We ran DFT (r2SCAN) on Bi2PdZrO6 (space group C2) and found that its E_form is -1.78 eV atom⁻¹.

When V₂O₄F (space group Cc) is calculated with r²SCAN+U, the E_form is -2.44 eV atom⁻¹.

When LiLa₂NbO₆ (space group P2₁/c) is calculated with DFT (r2SCAN), the E_form is -3.32 eV atom⁻¹.

When YMg₁₄Fe (space group Amm2) is calculated with DFT (r2SCAN), the E_form is 0.07 eV atom⁻¹.

When GdAuZn2Ga (space group I-4m2) is calculated with hybrid DFT (HSE06), the E_form is -0.45 eV atom⁻¹.

When Pb3BiV3O12 (space group Cc) is calculated with r²SCAN, corrected for spin-orbit coupling, the E_form is -2.02 eV atom⁻¹.

We ran DFT (r2SCAN) on Nd₂Cu₂Cd (space group Cmmm) and found that its E_form is -0.28 eV atom⁻¹.

We ran DFT (r2SCAN) on Tb₃WB₇ (space group Cmcm) and found that its E_form is -0.63 eV atom⁻¹.

When Er₅Tl₃ (space group P6₃/mcm) is calculated with DFT (r2SCAN), the E_form is -0.43 eV atom⁻¹.

When Mg₂MnSnO₆ (space group R3) is calculated with r²SCAN+U, the E_form is -2.35 eV atom⁻¹.

We ran DFT (r2SCAN) on BaZnGe3 (space group I4mm) and found that its E_form is -0.35 eV atom⁻¹.

When Re₄Si₇ (space group Cm) is calculated with rev-vdW-DF2, the E_form is -0.38 eV atom⁻¹.

We ran DFT (r2SCAN) on Co₃Be₂Si (space group P3̄m1) and found that its E_form is -0.43 eV atom⁻¹.

When NaCeIn2I6 (space group R3) is calculated with r²SCAN+U, the E_form is -1.18 eV atom⁻¹.

When MgNi₃(P₂O₇)₂ (space group P2₁/c) is calculated with r²SCAN+U, the E_form is -2.25 eV atom⁻¹.

In experiments on GaAs (F-43m), the formation enthalpy is -71 kJ/mol, or -0.37 eV/atom (298 K, thermochemical tables). When wurtzite gallium arsenide is calculated with r²SCAN+rVV10, the E_form is -0.43 eV atom⁻¹.

We ran hybrid DFT (HSE06) on TaNi3 (space group Pmmn) and found that its E_form is -0.29 eV atom⁻¹.

We ran r²SCAN+rVV10 on Cd3Zn2Te5 (space group I-4m2) and found that its E_form is -0.51 eV atom⁻¹.

When Hf₄MgGaN₂ (space group P6̄m2) is calculated with DFT-PBEsol, the E_form is -1.11 eV atom⁻¹.

We ran DFT (r2SCAN) on Ti4Nb3Pd (space group Pmmm) and found that its E_form is -0.10 eV atom⁻¹.

When HfZrCS (space group P6₃mc) is calculated with LDA+SOC (remark: doubtful: it includes the strain energy of another functional's geometry), the E_form is -1.53 eV atom⁻¹.

We ran DFT (LDA) on Ti₂RhCuAl₂ (space group P6̄m2) (remark: doubtful: it includes the strain energy of another functional's geometry) and found that its E_form is -0.54 eV atom⁻¹.

We ran DFT (r2SCAN) on CoNi₂InSb (space group P6̄m2) (remark: doubtful: it includes the strain energy of another functional's geometry) and found that its E_form is -0.01 eV atom⁻¹.

We ran r²SCAN+rVV10 on BaCuBi2 (space group Cmcm) and found that its E_form is -0.54 eV atom⁻¹.

We ran r²SCAN+rVV10 on NiZr₆Br₁₅ (space group Im3̄m) and found that its E_form is -1.52 eV atom⁻¹.

When Ba₂ZnTeO₆ (space group Fm3̄m) is calculated with r²SCAN+rVV10, the E_form is -2.29 eV atom⁻¹.

When PZT 40/60 (Pb₅Zr₂Ti₃O₁₅) (space group Cm) is calculated with DFT (r2SCAN), the E_form is -2.60 eV atom⁻¹.

We ran DFT (r2SCAN) on Ba8RhAu2In (space group P2/m) and found that its E_form is -0.41 eV atom⁻¹.

When Ba₂MgSb₂ (space group Cmc2₁) is calculated with PET-MAD-S 1.6 (machine-learned potential), the E_form is -1.19 eV atom⁻¹.

When Sc₈CN₃ (space group R3̄m) is calculated with DFT (r2SCAN), the E_form is -1.22 eV atom⁻¹.

When Sr₃AgFe₂O₈ (space group Pmm2) is calculated with r²SCAN+U, the E_form is -2.08 eV atom⁻¹.

We ran DFT (r2SCAN) on CrRhGe (space group P-62m) and found that its E_form is -0.38 eV atom⁻¹.